With r²SCAN, we obtain for Sb2Sc3Te in P63/mmc a resistivity ρ at 300 K of 28.0 μΩ cm.
With HSE06, we obtain for the point defect N_C in boron carbide in Cm (site 2a: 0.57 0 0.92) a (+/−) level relative to the valence band maximum of 2.71 eV and a (+/−) level's depth below the conduction band minimum of 1.08 eV.
Calculations on electrons in Cu2ZrSe2S in C2/m with HSE06 + SOC yield a largest ratio of power factor to scattering time at 300 K of 6.5 ×10¹⁰ W/(m K² s), a largest ratio of power factor to scattering time at 600 K of 16 ×10¹⁰ W/(m K² s) and a largest ratio of power factor to scattering time at 900 K of 22 ×10¹⁰ W/(m K² s).
With SevenNet-0 (machine-learned potential), we obtain for Ba4In2AlGaO10 in Imm2 a bulk modulus K of 97 GPa.
With r²SCAN, we obtain for La3Sc in C2/m a volume per atom of 33.6 A^3/atom.
Calculations on CoRuW in Imm2 with r²SCAN yield a volumetric mass density of 14.02 g/cc, an average nearest-neighbor distance ⟨dNN⟩ of 2.633 Å, a unit cell dimension a of 2.730 Å, a length of lattice vector b of 3.732 Å, a c-axis length of 7.996 Å and a ⟨dNN⟩ (Ru site, 12-fold coordination) of 2.677 Å.
With r2SCAN+DMFT at 600 K with a fixed double counting, we obtain for V3GaC in Cmcm a magnetic-ion PDOS normalized to the total DOS at the poorer DMFT gap edge (0 when the gap is absent or determined by a wide band) of 0.00 %.
Calculations on BiInS2 in C2/c with r2SCAN + SOC (remark: The undoped crystal's own electrons and holes change the coefficient by 10 μV/K or more up to 10²¹ per cm³ at 300 K, up to 10²¹ at 600 K and up to 10²¹ at 900 K, and the second set's often at heavier doping and lower temperature too. Those values, of which some even have their sign reversed, hang on the overlap, and on giving electrons and holes the same relaxation time. r2SCAN can close a real gap. HSE06 gives these bands no gap) yield an intrinsic Seebeck coefficient along the direction of highest electrical conductivity at 300 K of -1 uV/K, an intrinsic Seebeck coefficient along the direction of highest electrical conductivity at 600 K of -2 uV/K, a thermoelectric power of the undoped crystal along its second-best conducting axis at 300 K of -2 uV/K, a thermoelectric power of the undoped crystal along its second-best conducting axis at 600 K of -4 uV/K and a thermoelectric power of the undoped crystal along its second-best conducting axis at 900 K of -6 uV/K.
Calculations on K2O6SbTa in Fm-3m (temperature: 300) with r²SCAN yield a lattice contribution to the c-axis thermal conductivity at 300 K from Boltzmann transport theory at the r2SCAN level of 18.95 W/(m·K).
With r²SCAN, we obtain for Al2Au4Mn in I4/mmm a DOS at EF of 0.30 per eV per atom.
When Ba2S6Th (P42/nmc) is measured, the volume is 26.68 Å³/atom (100 K, diffraction). Calculations on Ba2S6Th in P42/nmc with HSE06 yield a volume per atom of 27.2 A^3/atom.
With r²SCAN, we obtain for TaNbW6 in Cmmm a volume per atom of 16.4 A^3/atom.
Calculations on Pt3Pb on top of β-Ga2O3(100) with r2SCAN with HSE06 band edges (remark: this method failed its lab check) yield an electron barrier height of 0.66 eV and a hole barrier height of 3.52 eV.
Calculations on CdZn3Se4 in P-43m with PBEsol, with HSE06's band energies yield a hole transport relaxation time τh of 26 fs, a μh (best axis, full matrix elements) of 60 cm² V⁻¹ s⁻¹, an abs(S) at nh = 10¹⁸ cm⁻³ (same model) of 470 uV/K, a m*_DOS,h (HSE06 bands) of 1.12 mₑ, an electron mobility weighted by the density-of-states effective mass to the power 3/2 of 36 cm² V⁻¹ s⁻¹ and a p-type weighted mobility μp(md*/m0)^(3/2) of 72 cm² V⁻¹ s⁻¹.
With r²SCAN, we obtain for zinc aluminate spinel in Fd-3m an Al–O nearest-neighbor distance of 1.91 Å and a Zn–O nearest-neighbor distance of 1.95 Å.
With r2SCAN+rVV10, we obtain for PdSi2Zr2 in Immm a near-Fermi-level density of states (DOS, window half-width ≈ 0.2 eV) of 0.568 states/eV per atom.